[r2SCAN] Y2AuZn4Ga3 (P-4m2): volume = 18.2 Å³/atom
[vdW-DF3-opt2] Pt5Sn (P-1): volume = 16.0 Å³/atom
[r²SCAN+D3(BJ)] CdCl₂ (P3m1, no. 156): volume = 24.8 Å³/atom; vs experimental value: CdCl2 (R-3m): volume = 24.94 Å³/atom (diffraction)
[SevenNet-0 (machine-learned potential)] ordered Mg₀.₄Cd₀.₆Se₀.₆Te₀.₄ (R3m, no. 160), [0001] axis strained uniaxially by -3.6%: volume = 30.8 Å³/atom
[r2SCAN] Zn₃Ge₃N₄ (Pc, no. 7): volume = 12.8 Å³/atom
[r2SCAN] LaInN (P4/nmm, no. 129): volume = 26.7 Å³/atom
[HSE06] Cd2GeSiSb4 (I-4), at 3 GPa: volume = 29.3 Å³/atom
[r2SCAN] Pa₂Os₃Si (R3̄m, no. 166): volume = 17.4 Å³/atom
[PET-OMat-S+D3(BJ) (machine-learned potential)] C₃₈H₂₂ (P2₁/c, no. 14), under 2 GPa pressure: volume = 9.1 Å³/atom; vs experimental value: C38H22 (P21/c) at ambient pressure: volume = 10.64 Å³/atom (173 K, diffraction)
[r2SCAN] tetragonal scheelite BiVO₄: volume = 12.7 Å³/atom; vs experimental value: BiVO4 (Pbcn): volume = 13.46 Å³/atom (diffraction)
[r2SCAN] Ca₂Pt₃Ga₄Si (P4̄m2, no. 115): volume = 18.6 Å³/atom
[r2SCAN] LN-type ZnTiO₃, [0001] axis strained uniaxially by -1.5%: volume = 10.2 Å³/atom
[r²SCAN+rVV10] Y₂TeSeS (C2/m, no. 12): volume = 28.8 Å³/atom
[PBEsol] CdSn₃S₄ (R3̄m, no. 166): volume = 22.7 Å³/atom
[r2SCAN] Cr₁.₂₅Ta₃.₇₅Si₃ (I4/mcm, no. 140), random substitutional alloy: volume = 15.1 Å³/atom
[r²SCAN+rVV10] Cs₂LiCu₂Br₆ (C2/m, no. 12): volume = 30.4 Å³/atom